Calculated properties

[GGA-PBE] NaBiSe₂ in R-3m, rhombohedral: volume per atom = 27.6 Å^3/atom
[MEAM (force field)] Al, uniaxial [110] strain of -1%: strain energy Es = 0.430 meV per atom, uniaxial stress σ (positive in tension) = -0.841 GPa
[PBE+U] PbCuOF in P4/nmm, tetragonal: calculated direct gap Eg,dir = 1.123 eV
[phonons alone in PBEsol, at 300 K] La₂GeSiTe in R3m, rhombohedral: electron λ_mfp(300 K) = 4.9 nm
[r²SCAN] ordered Ta₀.₅Nb₀.₅N in P-6m2, hexagonal, superlattice, 1/1 stacking: crystallographic density Dx = 11.58 g/cm^3, average distance from each atom to its closest neighbor = 2.224 Å, lattice parameter a = 2.944 Å, unit-cell parameter c = 5.763 Å, average distance between Ta and its 6 nearest neighbours = 2.220 Å, average distance between Nb and its 6 nearest neighbours = 2.236 Å
[DFT-LDA] ordered In₀.₂₅Ga₀.₇₅Sb in P-4m2, tetragonal: calculated energy gap = 0.00 eV [experiment: In0.25Ga0.75Sb (alloy, F-43m): band gap = 0.5 eV (polycrystal, 300 K, electrical and optical)]
[r²SCAN] TiMn₂ Laves phase: crystallographic density Dx = 6.15 g/cm^3, crystal binding energy relative to isolated atoms = 3.85 eV atom⁻¹, total density of states (TDOS) at EF = 0.561 per eV per atom
[HSE] demicheleite-(I) (BiSI): calculated minimum direct energy gap = 2.50 eV [experiment: smallest direct gap = 1.63 eV (room-temperature photoluminescence peak)]
[PET-OMat-S (machine-learned potential)] Hf2CN in P4/mmm: lowest optical phonon frequency at Γ (imaginary shown as negative) = 152.0 1/cm
[r²SCAN] AlB2-type MgB₂ in P6/mmm, hexagonal, uniaxial [0001] strain of +1.6%: average DOS within approximately ±0.2 eV of the Fermi level = 0.218 states/eV per atom, mean Fermi velocity ⟨vF⟩ = 8.694 10⁵ m/s, orientationally averaged unscreened plasma frequency = 7.026 eV, ab-plane unscreened plasma frequency = 7.300 eV, Drude ħω_p (c-axis component) = 6.442 eV, directionally averaged resistivity–mean free path product = 9.463 10⁻¹⁶ Ω m² [experiment: MgB2 (P6/mmm): plasma energy = 6.3 eV (roughly, along c, from the spectral weight below 1.7 eV, at room temperature, by ellipsometry and reflectivity, on a single crystal); unstrained MgB2 (P6/mmm): plasma energy = 6.3 eV (in the basal plane, 295 K, ellipsometry and reflectivity)]
[r2SCAN+U] K₂NaMnF₆ in P4/mnc, tetragonal (remark: the magnetic order is undecided): maximum local magnetic moment = 3.29 Bohr magnetons, magnetisation μ0M = 0.33 T, energy of the lowest non-ferromagnetic order relative to the ferromagnetic state = 0.0 meV per magnetic atom
[LDA (VWN)] Pt₂CuAl in P4/mmm, tetragonal: average DOS within approximately ±0.2 eV of the Fermi level = 0.190 states/eV per atom, mean Fermi velocity ⟨vF⟩ = 6.254 10⁵ m/s
[DFT-LDA] InBSb₂ in P-4m2, tetragonal (remark: doubtful): average DOS within approximately ±0.2 eV of the Fermi level = 0.103 states/eV per atom
[optB88-vdW] ordered Hf₀.₅Zr₀.₅C in P-6m2, hexagonal: E_form = -0.83 eV atom⁻¹
[PET-MAD-S 1.6 (machine-learned potential)] Pt₅SnPb in P4/mmm, tetragonal (remark: without LO-TO splitting): maximum zone-center phonon frequency (no LO-TO splitting) = 170 1/cm
[GGA-PBEsol] PdAl in P213: crystallographic density Dx = 7.762 g/cm^3, average distance from each atom to its closest neighbor = 2.548 Å, lattice parameter a = 4.851 Å, average distance from the Pd site to its 7 nearest neighbors = 2.598 Å [experiment: a = 4.867 Å (FeSi type (B20), high-temperature phase); PdAl (rhombohedral, R-3): density = 7.75 g/cm³ (298 K, X-ray density, X-ray diffraction)]